crystal & symmetry & method & remark & result & experiment \\
\hline
CoN2Sr2 & I4/mmm & DFT (r2SCAN) & - & maximum phonon frequency 797 cm⁻¹; highest zone-center longitudinal optical phonon frequency 797 cm⁻¹; phonon band centre 254 cm⁻¹; T_D derived from the average phonon frequency 487 K; largest frequency gap in the phonon band structure 340 cm⁻¹; zero-point energy (ZPE) 47.2 meV/atom & - \\
BaCuScTe2Se & Cmcm & r²SCAN+rVV10 & - & maximum phonon frequency 248 cm⁻¹; highest zone-center longitudinal optical phonon frequency 248 cm⁻¹; phonon band centre 119 cm⁻¹; T_D derived from the average phonon frequency 229 K; largest frequency gap in the phonon band structure 0 cm⁻¹; zero-point energy (ZPE) 22.2 meV/atom & - \\
FeO3Tm & Pnma & r²SCAN+U & - & maximum phonon frequency 657 cm⁻¹; phonon band centre 334 cm⁻¹; T_D derived from the average phonon frequency 642 K; largest frequency gap in the phonon band structure 15 cm⁻¹; zero-point energy (ZPE) 62.2 meV/atom; gravimetric heat capacity at constant volume (298 K) 0.360 J/(g K) & - \\
LaN3W & R3c & DFT (r2SCAN) & - & maximum phonon frequency 983 cm⁻¹; phonon band centre 353 cm⁻¹; T_D derived from the average phonon frequency 677 K; largest frequency gap in the phonon band structure 95 cm⁻¹; zero-point energy (ZPE) 65.7 meV/atom; gravimetric heat capacity at constant volume (298 K) 0.262 J/(g K) & - \\
RbNdTe4 & P4/nbm & r²SCAN+rVV10 & - & maximum phonon frequency 180 cm⁻¹; phonon band centre 92 cm⁻¹; T_D derived from the average phonon frequency 177 K; largest frequency gap in the phonon band structure 25 cm⁻¹; zero-point energy (ZPE) 17.1 meV/atom; gravimetric heat capacity at constant volume (298 K) 0.198 J/(g K) & - \\
gamma-Si3N4 & Fd-3m & DFT (r2SCAN) & - & maximum phonon frequency 1054 cm⁻¹; highest zone-center longitudinal optical phonon frequency 1054 cm⁻¹; phonon band centre 611 cm⁻¹; T_D derived from the average phonon frequency 1173 K; largest frequency gap in the phonon band structure 0 cm⁻¹; zero-point energy (ZPE) 113.7 meV/atom & Si3N4 (amorphous): Debye temperature = 985 K \\
WAlB & Cmcm & DFT (r2SCAN) & - & maximum phonon frequency 778 cm⁻¹; phonon band centre 357 cm⁻¹; T_D derived from the average phonon frequency 684 K; largest frequency gap in the phonon band structure 34 cm⁻¹; zero-point energy (ZPE) 66.3 meV/atom; gravimetric heat capacity at constant volume (298 K) 0.259 J/(g K) & - \\
AgAl2CuTe4 & I-42m & r²SCAN+rVV10 & - & maximum phonon frequency 356 cm⁻¹; highest zone-center longitudinal optical phonon frequency 356 cm⁻¹; phonon band centre 151 cm⁻¹; T_D derived from the average phonon frequency 291 K; largest frequency gap in the phonon band structure 92 cm⁻¹; zero-point energy (ZPE) 28.2 meV/atom & - \\
O4PbZr & I4_1md & DFT (r2SCAN) & - & maximum phonon frequency 730 cm⁻¹; phonon band centre 319 cm⁻¹; T_D derived from the average phonon frequency 612 K; largest frequency gap in the phonon band structure 28 cm⁻¹; zero-point energy (ZPE) 59.4 meV/atom; gravimetric heat capacity at constant volume (298 K) 0.331 J/(g K) & - \\
NiO6V2 & C2/c & r²SCAN+U & - & maximum phonon frequency 1035 cm⁻¹; highest zone-center longitudinal optical phonon frequency 1034 cm⁻¹; phonon band centre 402 cm⁻¹; T_D derived from the average phonon frequency 772 K; largest frequency gap in the phonon band structure 65 cm⁻¹; zero-point energy (ZPE) 74.8 meV/atom & - \\
HfNiSi & Pnma & DFT (r2SCAN) & may be too low, without LO-TO splitting & maximum phonon frequency 419 cm⁻¹ & - \\
GePtTe & P2_13 & DFT (r2SCAN) & - & maximum phonon frequency 229 cm⁻¹; highest zone-center longitudinal optical phonon frequency 226 cm⁻¹; phonon band centre 154 cm⁻¹; T_D derived from the average phonon frequency 295 K; largest frequency gap in the phonon band structure 19 cm⁻¹; zero-point energy (ZPE) 28.6 meV/atom & - \\
delafossite CuRhO2 & R-3m & DFT (r2SCAN) & - & maximum phonon frequency 720 cm⁻¹; highest zone-center longitudinal optical phonon frequency 720 cm⁻¹; phonon band centre 372 cm⁻¹; T_D derived from the average phonon frequency 713 K; largest frequency gap in the phonon band structure 80 cm⁻¹; zero-point energy (ZPE) 69.1 meV/atom & - \\
monoclinic Fe3Se4 & C2/m & r²SCAN+rVV10 & may be too low, without LO-TO splitting & maximum phonon frequency 239 cm⁻¹ & - \\
KGdP2O7·2H2O & P2_1/c & DFT (r2SCAN) & - & maximum phonon frequency 3734 cm⁻¹; highest zone-center longitudinal optical phonon frequency 3734 cm⁻¹; phonon band centre 737 cm⁻¹; T_D derived from the average phonon frequency 1413 K; largest frequency gap in the phonon band structure 1674 cm⁻¹; zero-point energy (ZPE) 137.0 meV/atom & - \\
Cr2S3Se & P3m1 & r²SCAN+rVV10 & may be too low, without LO-TO splitting & maximum phonon frequency 445 cm⁻¹ & - \\
CaO6RhY2 & P2_1/c & DFT (r2SCAN) & has imaginary modes; may be too low, without LO-TO splitting & maximum phonon frequency 662 cm⁻¹ & - \\
B4S7Sn & Pmn2_1 & DFT (r2SCAN) & - & maximum phonon frequency 774 cm⁻¹; phonon band centre 385 cm⁻¹; T_D derived from the average phonon frequency 738 K; largest frequency gap in the phonon band structure 85 cm⁻¹; zero-point energy (ZPE) 71.5 meV/atom; gravimetric heat capacity at constant volume (298 K) 0.571 J/(g K) & - \\
Sr2PdHfO6 & P21/c & DFT (r2SCAN) & - & maximum phonon frequency 798 cm⁻¹; phonon band centre 317 cm⁻¹; T_D derived from the average phonon frequency 607 K; largest frequency gap in the phonon band structure 141 cm⁻¹; zero-point energy (ZPE) 58.9 meV/atom; gravimetric heat capacity at constant volume (298 K) 0.360 J/(g K) & - \\
CrMn2Se6V & R3 & DFT (r2SCAN) & - & maximum phonon frequency 244 cm⁻¹; phonon band centre 156 cm⁻¹; T_D derived from the average phonon frequency 300 K; largest frequency gap in the phonon band structure 0 cm⁻¹; zero-point energy (ZPE) 29.1 meV/atom; gravimetric heat capacity at constant volume (298 K) 0.345 J/(g K) & - \\
Ca2HfS4 & Cmmm & DFT (r2SCAN) & - & maximum phonon frequency 347 cm⁻¹; highest zone-center longitudinal optical phonon frequency 347 cm⁻¹; phonon band centre 206 cm⁻¹; T_D derived from the average phonon frequency 395 K; largest frequency gap in the phonon band structure 0 cm⁻¹; zero-point energy (ZPE) 38.2 meV/atom & - \\
HfO2 & P4_2/nmc & DFT (r2SCAN) & - & maximum phonon frequency 733 cm⁻¹; highest zone-center longitudinal optical phonon frequency 724 cm⁻¹; phonon band centre 358 cm⁻¹; T_D derived from the average phonon frequency 687 K; largest frequency gap in the phonon band structure 0 cm⁻¹; zero-point energy (ZPE) 66.6 meV/atom & HfO2 (P21/c): Debye temperature = 484 K (polycrystal, from elastic constants, from sonic-resonance elastic moduli) \\
Cu2ZrIn & Fm-3m & DFT (r2SCAN) & - & maximum phonon frequency 218 cm⁻¹; phonon band centre 138 cm⁻¹; T_D derived from the average phonon frequency 264 K; largest frequency gap in the phonon band structure 0 cm⁻¹; zero-point energy (ZPE) 25.6 meV/atom; gravimetric heat capacity at constant volume (298 K) 0.288 J/(g K) & - \\
C4H12N2S2Zn & C2/c & r²SCAN+rVV10 & - & maximum phonon frequency 3386 cm⁻¹; highest zone-center longitudinal optical phonon frequency 3386 cm⁻¹; phonon band centre 1216 cm⁻¹; T_D derived from the average phonon frequency 2333 K; largest frequency gap in the phonon band structure 1327 cm⁻¹; zero-point energy (ZPE) 226.2 meV/atom & - \\
Ca2Ta2O7 & C2/m & DFT (r2SCAN) & - & maximum phonon frequency 951 cm⁻¹; highest zone-center longitudinal optical phonon frequency 950 cm⁻¹; phonon band centre 356 cm⁻¹; T_D derived from the average phonon frequency 683 K; largest frequency gap in the phonon band structure 144 cm⁻¹; zero-point energy (ZPE) 66.2 meV/atom & - \\
INTh & P4/nmm & r²SCAN+rVV10 & - & maximum phonon frequency 662 cm⁻¹; highest zone-center longitudinal optical phonon frequency 619 cm⁻¹; phonon band centre 225 cm⁻¹; T_D derived from the average phonon frequency 431 K; largest frequency gap in the phonon band structure 147 cm⁻¹; zero-point energy (ZPE) 41.8 meV/atom & - \\
Cu2KNbS4 & Ama2 & DFT (r2SCAN) & - & maximum phonon frequency 459 cm⁻¹; highest zone-center longitudinal optical phonon frequency 459 cm⁻¹; phonon band centre 196 cm⁻¹; T_D derived from the average phonon frequency 377 K; largest frequency gap in the phonon band structure 122 cm⁻¹; zero-point energy (ZPE) 36.5 meV/atom & - \\
InMn2O6Ta & R3 & r²SCAN+U & - & maximum phonon frequency 768 cm⁻¹; highest zone-center longitudinal optical phonon frequency 768 cm⁻¹; phonon band centre 324 cm⁻¹; T_D derived from the average phonon frequency 621 K; largest frequency gap in the phonon band structure 69 cm⁻¹; zero-point energy (ZPE) 60.2 meV/atom & - \\
MnPS3 & C2/m & r²SCAN+rVV10 & - & maximum phonon frequency 606 cm⁻¹; highest zone-center longitudinal optical phonon frequency 599 cm⁻¹; phonon band centre 259 cm⁻¹; T_D derived from the average phonon frequency 497 K; largest frequency gap in the phonon band structure 112 cm⁻¹; zero-point energy (ZPE) 48.2 meV/atom & - \\
alpha-MnO4S & - & r²SCAN+U & - & maximum phonon frequency 1250 cm⁻¹; highest zone-center longitudinal optical phonon frequency 1250 cm⁻¹; phonon band centre 484 cm⁻¹; T_D derived from the average phonon frequency 929 K; largest frequency gap in the phonon band structure 302 cm⁻¹; zero-point energy (ZPE) 90.0 meV/atom & - \\
Te2TlTm & R-3m & r²SCAN+rVV10 & - & maximum phonon frequency 162 cm⁻¹; highest zone-center longitudinal optical phonon frequency 162 cm⁻¹; phonon band centre 82 cm⁻¹; T_D derived from the average phonon frequency 158 K; largest frequency gap in the phonon band structure 0 cm⁻¹; zero-point energy (ZPE) 15.3 meV/atom & - \\
Na2PdSe2 & Cmc2_1 & DFT (r2SCAN) & - & maximum phonon frequency 249 cm⁻¹; highest zone-center longitudinal optical phonon frequency 249 cm⁻¹; phonon band centre 140 cm⁻¹; T_D derived from the average phonon frequency 269 K; largest frequency gap in the phonon band structure 0 cm⁻¹; zero-point energy (ZPE) 26.0 meV/atom & - \\